formula, space group, case, functional, remark, result, observed
RhPd4Cu5, "P4/mmm, #123", -, DFT (r2SCAN), -, magnetisation 0.13 T; spin polarisation at Fermi level -55 %, -
LiNi2Pd9Te2, "P4/mmm, #123", "double counting: fixed, bands: pbesol, kelvin: 600", "PBEsol+DMFT at 600 K with a fixed double counting, paramagnetic", -, paramagnet's gap by DMFT 0.0 eV; paramagnet's largest lasting local moment along one axis by DMFT 0.79 μB; largest instantaneous local moment along one axis by DMFT 1.06 μB, -
tetragonal BaTiO3, "P4mm, #99", -, SevenNet-0 (machine-learned potential), -, volume 13.6 Å³ per atom, "volume 12.81 Å³/atom (298 K, diffraction)"
kesterite-type Ag2ZnGeSe4, -, positive charge carriers (holes), HSE06 with spin–orbit coupling, -, "highest power factor over relaxation time (with a coefficient of at least 100 microvolt per K, 300 K) 7.3 ×10¹⁰ W/(m K² s)", -
sodalite-type Mg4P6N12S, -, antisite N on the S sublattice, r2SCAN with HSE06 band edges, -, emission width at 300 K (electron capture at charge 0) 0.66 eV, -
Co2PtPdSi2, P4mm, +2.25% uniaxial strain along [110], hybrid DFT (HSE06), -, lowest optical phonon at the zone centre (negative if imaginary) 92.06 cm⁻¹, -
MnCoSn, "Cmcm, #63", -, DFT (r2SCAN), -, largest atomic moment 3.67 μB; magnetisation 0.00 T; size of the spin polarisation at Fermi level 0.00 %; lead of parallel spins over the best other order -8 meV per magnetic atom, "MnCoSn (Ni2In type, P63/mmc): saturation moment per atom 0.7 μB"
Zn2Si2SbAs3, C2, -, DFT (r2SCAN), -, largest longitudinal e 0.13 C/m²; largest longitudinal d 1.1 pC/N; largest shear d 3.0 pC/N; size of hydrostatic d 0.0 pC/N; largest longitudinal g 9.2 mV m/N; largest thickness coupling k2 0.1 %, -
RbPaS3, "Pm-3m, #221", "Ba at the Rb position, under the most favorable growth conditions for the defect", r2SCAN+rVV10 with HSE06 band edges, further charges may be stable, formation energy with Fermi level at valence band top (charge +1) -1.23 eV, -
La5As4N, "I4, #79", -, r2SCAN+rVV10, -, energy above hull 102 meV/atom; cohesive energy 5.50 eV/atom; density 6.09 g/cm³, -
Nd3Te4, I-43d, -, r2SCAN+rVV10, -, elastic constant (C11) 92.5 GPa, -
Sr5Ag2Ga2, Cmce, -, DFT (r2SCAN), -, mean Bader basin volume (Sr) 23.5 Å³; mean Bader basin volume (Ag) 48.0 Å³; mean Bader basin volume (Ga) 43.7 Å³, -